DFT results

Compound & Symmetry & Case & Method & Calculated smallest direct gap [eV] & experiment \\
\hline
orthorhombic barium triselenide (BaSe$_{3}$) & Cmcm & (001) slab, 11.7 Å film & r2SCAN+D4 & 0.801 & bulk BaSe3 (P-421m): smallest direct gap = 1.7 eV (powder, optical absorption edge) \\
orthorhombic Sr$_{2}$HgAsSb & Cmc2$_{1}$ & +0.5% biaxial strain in the (001) plane & evGW0@r2SCAN & 0.335 & - \\